In the lab, unstrained BaHfN2 (P4/nmm) shows a band gap of 2.17 eV (polycrystal, optical absorption edge). At the HSE06@PBE level, BaHfN2 [R3m] (+2.4% biaxial strain in the (0001) plane, other dimensions held) shows a computed electronic band gap of 2.5 eV.
At the an optimally tuned hybrid (PBE-based, with a spin-orbit correction) level, BaBPO5 [P3121, no. 152] shows a min. direct gap minus Eg (optimally tuned hybrid DFT) of 0.00 eV.
In experiments on unstrained SrO (Fm-3m), the band gap is 5.8 eV. At the HSE06@PBE level, rock-salt SrO [Fm-3m] (+0.5% biaxial strain in the (111) plane) shows a computed electronic band gap of 5.0 eV.
As measured, SiC (3C, F-43m) has a smallest direct gap of 6.0 eV (298 K). At the GFN1-xTB (tight binding) level, 2H-SiC [P63mc] shows a computed smallest direct gap of 4.221 eV.
In experiments on FePt (L1_0 tetragonal, P4/mmm), the bulk modulus is 231 GPa (300 K, high-pressure synchrotron powder XRD). At the r2SCAN level, L10 FePt shows an incompressibility of 218 GPa.
At the HSE06 level, K3LuSi2O7 [P63/mmc] shows a computed electronic band gap of 5.2 eV.
According to MACE-MPA-0 (machine-learned potential), Ti2RuAl5 [P4/mmm, no. 123] has a mean atomic volume of 15 Å3/atom.
According to r2SCAN, NaZrS2 [R-3m, no. 166] has an E_f of -1.7 eV per atom.
According to HSE06, Cs2S3O6 [C2/c, no. 15] has a computed smallest direct gap of 5.48 eV.
In the lab, unstrained SrS (NaCl structure, Fm-3m) shows a smallest direct gap of 4.83 eV (2 K, at X). According to LDA, NaCl-type SrS (+1.2% [111] uniaxial strain) has a computed smallest direct gap of 2.601 eV.
At the PBEsol+DMFT at 600 K with no U on the anions level, CoIBr [P3m1, no. 156] (double counting: following, kelvin: 600) shows a magnetic-ion share of the DMFT DOS at the gap edge where that share is smaller (0 if gapless or if a wide band sets the gap) of 89 %.
According to r2SCAN, SrPd9Si2P3 [P63/mmc] has a ρ_calc of 7.81 g/cm3, an E_coh of 4.51 eV per atom and a D(EF) of 0.538 per eV per atom.
According to HSE06@PBE, LiBGeO4 [I-4, no. 82] ((001) biaxial strain, ε∥ = +1.6%, ε⊥ = 0) has a computed smallest direct gap of 6.801 eV.
At the HSE06 level, NaLiO [C2/m, no. 12] shows a computed smallest direct gap of 4.50 eV.
According to r2SCAN+D4, (POBr3)(Br2)3 [P63] has a ρ_calc of 3.42 g/cm3.
At the r2SCAN+U+rVV10 level, Mn(OH)Cl [Pmn21, no. 31] shows a ρ_calc of 3.38 g/cm3.